First-principles data

Within r²SCAN+U+rVV10, orthorhombic YMnO<sub>3</sub> is found to have a maximum on-site magnetic moment of 3.34 μ_B, a saturation magnetization of 0.83 T and an energy gain of the FM state over the most stable alternative spin configuration of 4 meV per magnetic atom. When YMnO3 (Pnma) is measured, the ordered moment is 3.89 μB (for Mn, the amplitude of a sinusoidal modulation, at 1.7 K, by neutron diffraction, on a polycrystal). When YMnO3 (hexagonal, P63cm) is measured, the saturation moment per atom is 0.04 μB (in a saturating field, average per Mn over oxygen-deficient strained film on Al2O3 with coexisting ferromagnetic and antiferromagnetic regions, SQUID magnetometry).
ScFeC in P4<sub>2</sub>/mmc was studied in GGA-PBE, where its maximum on-site magnetic moment equals 0.85 μ_B, its saturation magnetization equals 0.00 T, its magnitude of the spin polarisation P at the Fermi energy equals 0.0 % and its energy gain of the FM state over the most stable alternative spin configuration equals -27 meV per magnetic atom.
NaCo5O8 in R-3m was studied in GGA-PBE, where its maximum on-site magnetic moment equals 2.32 μ_B, its saturation magnetization equals 0.00 T, its magnitude of the spin polarisation P at the Fermi energy equals 0.0 % and its energy gain of the FM state over the most stable alternative spin configuration equals -17 meV per magnetic atom.
Fe<sub>2</sub>AuF<sub>3</sub> in I-4m2 was studied in r²SCAN+U, where its maximum on-site magnetic moment equals 3.35 μ_B, its saturation magnetization equals 0.00 T and its energy gain of the FM state over the most stable alternative spin configuration equals -47 meV per magnetic atom.
GdPt in Pnma was studied in r²SCAN, where its maximum on-site magnetic moment equals 7.08 μ_B, its saturation magnetization equals 1.88 T, its magnitude of the spin polarisation P at the Fermi energy equals 9 % and its energy gain of the FM state over the most stable alternative spin configuration equals 4 meV per magnetic atom. When it is measured, the net moment is 3.35 μB/atom (at 4.2 K, from the spontaneous magnetisation).
Within r²SCAN, LiRhO<sub>3</sub> in R3c is found to have a maximum on-site magnetic moment of 0.80 μ_B, a saturation magnetization of 0.48 T, a magnitude of the spin polarisation P at the Fermi energy of 59 % and an energy gain of the FM state over the most stable alternative spin configuration of 34.6 meV per magnetic atom.
FeNiB<sub>2</sub> in Pmc2<sub>1</sub> was studied in r²SCAN, where its maximum on-site magnetic moment equals 1.96 μ_B and its magnitude of the spin polarisation P at the Fermi energy equals 0.0 %.
Within r²SCAN+U, FeAu3F6 in P-31m is found to have a maximum on-site magnetic moment of 4.04 μ_B, a saturation magnetization of 0.00 T and an energy gain of the FM state over the most stable alternative spin configuration of -19 meV per magnetic atom.
Within GGA-PBE, EuTiO3 in Pm-3m is found to have a maximum on-site magnetic moment of 6.63 μ_B, a saturation magnetization of 0.00 T, a magnitude of the spin polarisation P at the Fermi energy of 0.0 % and an energy gain of the FM state over the most stable alternative spin configuration of -5.2 meV per magnetic atom. When EuTiO3 (I4/mcm) is measured, the saturation moment per atom is 1.386 μB (powder, in a saturating field, 1.3 K, saturation magnetisation above 1.4 T).
Within r²SCAN, Ti<sub>3</sub>Pt in Pm-3n is found to have a maximum on-site magnetic moment of 0.42 μ_B, a saturation magnetization of 0.09 T, a magnitude of the spin polarisation P at the Fermi energy of 3 % and an energy gain of the FM state over the most stable alternative spin configuration of -8 meV per magnetic atom.
Within r²SCAN+U, Tl2Mn3F12 in R-3m (remark: the magnetic order is undecided) is found to have a maximum on-site magnetic moment of 4.11 μ_B, a saturation magnetization of 0.50 T and an energy gain of the FM state over the most stable alternative spin configuration of 0.0 meV per magnetic atom.
Within r²SCAN, YCoSi in P4/nmm is found to have a maximum on-site magnetic moment of 0.09 μ_B and a magnitude of the spin polarisation P at the Fermi energy of 22 %.
Within r²SCAN+rVV10, NaTcAs in P4/nmm (remark: the magnetic order is undecided) is found to have a maximum on-site magnetic moment of 0.70 μ_B, a saturation magnetization of 0.00 T, a magnitude of the spin polarisation P at the Fermi energy of 0.0 % and an energy gain of the FM state over the most stable alternative spin configuration of -1 meV per magnetic atom.
La3Al in Pm-3n was studied in r²SCAN, where its maximum on-site magnetic moment equals 0.19 μ_B, its saturation magnetization equals 0.10 T, its magnitude of the spin polarisation P at the Fermi energy equals 2 % and its energy gain of the FM state over the most stable alternative spin configuration equals 6.9 meV per magnetic atom.
KMnSn in P4/nmm was studied in GGA-PBE, where its maximum on-site magnetic moment equals 3.60 μ_B, its saturation magnetization equals 0.00 T, its magnitude of the spin polarisation P at the Fermi energy equals 0.0 % and its energy gain of the FM state over the most stable alternative spin configuration equals -8 meV per magnetic atom.
Within r²SCAN, Ni<sub>3</sub>RhO<sub>6</sub> in R3 is found to have a maximum on-site magnetic moment of 1.19 μ_B, a saturation magnetization of 0.37 T, a magnitude of the spin polarisation P at the Fermi energy of 100 % and an energy gain of the FM state over the most stable alternative spin configuration of 40 meV per magnetic atom.
LiFeSe<sub>2</sub> in I-42d was studied in r²SCAN, where its maximum on-site magnetic moment equals 3.50 μ_B, its saturation magnetization equals 0.00 T and its energy gain of the FM state over the most stable alternative spin configuration equals -443 meV per magnetic atom.
Within r²SCAN+U, LiVMoCl<sub>6</sub> in P312 is found to have a maximum on-site magnetic moment of 2.49 μ_B and a saturation magnetization of 0.33 T.
CaScSi in Pnma was studied in r²SCAN, where its maximum on-site magnetic moment equals 0.40 μ_B, its saturation magnetization equals 0.16 T, its magnitude of the spin polarisation P at the Fermi energy equals 99 % and its energy gain of the FM state over the most stable alternative spin configuration equals 20 meV per magnetic atom.
Within r²SCAN, Mo<sub>3</sub>Mn in Pm-3n is found to have a maximum on-site magnetic moment of 3.13 μ_B, a saturation magnetization of 0.00 T, a magnitude of the spin polarisation P at the Fermi energy of 0.0 % and an energy gain of the FM state over the most stable alternative spin configuration of -133 meV per magnetic atom.
Within r²SCAN, ThMgIn in P-62m is found to have a maximum on-site magnetic moment of 0.17 μ_B, a saturation magnetization of 0.00 T, a magnitude of the spin polarisation P at the Fermi energy of 0.0 % and an energy gain of the FM state over the most stable alternative spin configuration of -4.1 meV per magnetic atom.
Within r²SCAN, UTcB<sub>4</sub> in Cmmm is found to have a maximum on-site magnetic moment of 1.35 μ_B, a saturation magnetization of 0.00 T, a magnitude of the spin polarisation P at the Fermi energy of 0.0 % and an energy gain of the FM state over the most stable alternative spin configuration of -21 meV per magnetic atom.
Fe<sub>2</sub>MoAl in Fm-3m was studied in r²SCAN, where its maximum on-site magnetic moment equals 2.23 μ_B, its saturation magnetization equals 0.00 T, its magnitude of the spin polarisation P at the Fermi energy equals 0.0 % and its energy gain of the FM state over the most stable alternative spin configuration equals -260 meV per magnetic atom.
FeCl4 in I-42m was studied in r²SCAN+U+rVV10, where its maximum on-site magnetic moment equals 3.73 μ_B, its saturation magnetization equals 0.37 T, its magnitude of the spin polarisation P at the Fermi energy equals 100 % and its energy gain of the FM state over the most stable alternative spin configuration equals 28 meV per magnetic atom.
Within GGA-PBE, CsCrTiCl<sub>6</sub> in Imma is found to have a maximum on-site magnetic moment of 3.28 μ_B, a saturation magnetization of 0.22 T, a magnitude of the spin polarisation P at the Fermi energy of 100 % and an energy gain of the FM state over the most stable alternative spin configuration of 52.6 meV per magnetic atom.
NiCoF<sub>6</sub> in P2<sub>1</sub>/c was studied in r²SCAN+U, where its maximum on-site magnetic moment equals 3.12 μ_B, its saturation magnetization equals 0.00 T and its energy gain of the FM state over the most stable alternative spin configuration equals -19 meV per magnetic atom.
Within r²SCAN+U, m-LiMnO<sub>2</sub> is found to have a maximum on-site magnetic moment of 3.30 μ_B, a saturation magnetization of 0.00 T and an energy gain of the FM state over the most stable alternative spin configuration of -58 meV per magnetic atom. In the lab, LiMnO2 (Pmmn) shows an ordered moment of 3.69 μB (for Mn, 11 K, neutron powder diffraction).
CoAlF5 in Immm was studied in r²SCAN+U, where its maximum on-site magnetic moment equals 2.61 μ_B, its saturation magnetization equals 0.00 T and its energy gain of the FM state over the most stable alternative spin configuration equals -2 meV per magnetic atom.
LaNiO3 in Pnma was studied in r²SCAN, where its maximum on-site magnetic moment equals 0.98 μ_B, its saturation magnetization equals 0.21 T, its magnitude of the spin polarisation P at the Fermi energy equals 100 % and its energy gain of the FM state over the most stable alternative spin configuration equals 13 meV per magnetic atom.
Within r²SCAN, GdIr<sub>3</sub>B<sub>2</sub> in P6/mmm (remark: the magnetic order is undecided) is found to have a maximum on-site magnetic moment of 7.18 μ_B, a saturation magnetization of 1.06 T, a magnitude of the spin polarisation P at the Fermi energy of 10 % and an energy gain of the FM state over the most stable alternative spin configuration of 2 meV per magnetic atom.
Within r²SCAN+rVV10, NbMoTe2I2 in Imm2 is found to have a maximum on-site magnetic moment of 0.45 μ_B, a saturation magnetization of 0.00 T and an energy gain of the FM state over the most stable alternative spin configuration of -1 meV per magnetic atom.
AlVBO<sub>4</sub> in Pnma was studied in r²SCAN, where its maximum on-site magnetic moment equals 2.06 μ_B, its saturation magnetization equals 0.00 T and its energy gain of the FM state over the most stable alternative spin configuration equals -325 meV per magnetic atom.